When strontium pyroantimonate weberite is calculated with DFT-PBEsol, the static k value is 15.0.
We ran DFT-r2SCAN on monoclinic AgZrO(AsO4) in C2/c, monoclinic (remark: has imaginary modes) and found that its static k value is 19.6.
When double perovskite Ca2ScTaO6 is calculated with DFT-r2SCAN, the static k value is 30.0.
When LaTaO4 in I41/a (at 1.5 GPa) is calculated with r2SCAN+D3(BJ)-ATM, the static k value is 16.4. In the lab, LaTaO4 (monoclinic P21/c) at ambient pressure shows a static permittivity of 21.2 (ceramic, 300 K, infrared reflectivity fit).
We ran DFT-PBEsol on tetragonal CsLi2TeI in I4mm, tetragonal and found that its static k value is 8.1.
When monoclinic SrMnOSe in P2_1/m, monoclinic is calculated with r2SCAN and HSE06, the static k value is 8.5.
When YWN3 in Cmcm is calculated with DFT-r2SCAN, the static k value is 17.8.
When rhombohedral RbScTe2 in R3m, rhombohedral is calculated with DFT-PBEsol (remark: doubtful), the static k value is 16.1.
We ran r2SCAN and r2SCAN+rVV10 on monoclinic YBi3S6 in P2_1/m, monoclinic and found that its static k value is 33.9.
We ran r2SCAN and r2SCAN+rVV10 on triclinic BaAg2SnTeS3 in P1, triclinic and found that its static k value is 16.1.
When La2FeCrO6 in P21/c is calculated with r2SCAN+U and HSE06, the static k value is 26.8.
We ran r2SCAN and HSE06 on GdWO4Cl in C2/m and found that its static k value is 8.6.
We ran r2SCAN and r2SCAN+rVV10 on orthorhombic Sr2ZnBiSb in Cmc2_1, orthorhombic and found that its static k value is 17.6.
When maricite NaNiPO4 in Pnma is calculated with r2SCAN+U and HSE06, the static k value is 12.7.
We ran r2SCANh on monoclinic sodium trititanate in P2_1/m, monoclinic and found that its static k value is 24.9.
When monoclinic MgZnHfO4 in Cm, monoclinic is calculated with DFT-PBEsol, the static k value is 17.0.
When Sc2VPO8 in I-4m2 is calculated with DFT-PBEsol, the static k value is 14.5.
When orthorhombic SrLa3MgAlO8 in Amm2, orthorhombic is calculated with DFT-r2SCAN, the static k value is 33.8.
We ran DFT-r2SCAN on orthorhombic vanadium(V) oxide in Pmmn, orthorhombic ((100) biaxial strain, ε = +1.5%) and found that its static k value is 16.1. In the lab, unstrained V2O5 (Pmmn) shows a static permittivity of 13.84.
We ran DFT-r2SCAN on BaHSCl in P63mc and found that its static k value is 7.7.
When orthorhombic ordered Ba0.25Sr0.75O2 in Imm2, orthorhombic is calculated with DFT-r2SCAN, the static k value is 6.9.
When orthorhombic YCuO3 in Pnma, orthorhombic is calculated with DFT-r2SCAN, the static k value is 16.9.
When orthorhombic Ba4AlSbO8 in Cmmm, orthorhombic is calculated with DFT-r2SCAN, the static k value is 18.0.
When orthorhombic LaMg2VN4 in Pmn2_1, orthorhombic is calculated with DFT-r2SCAN, the static k value is 14.9.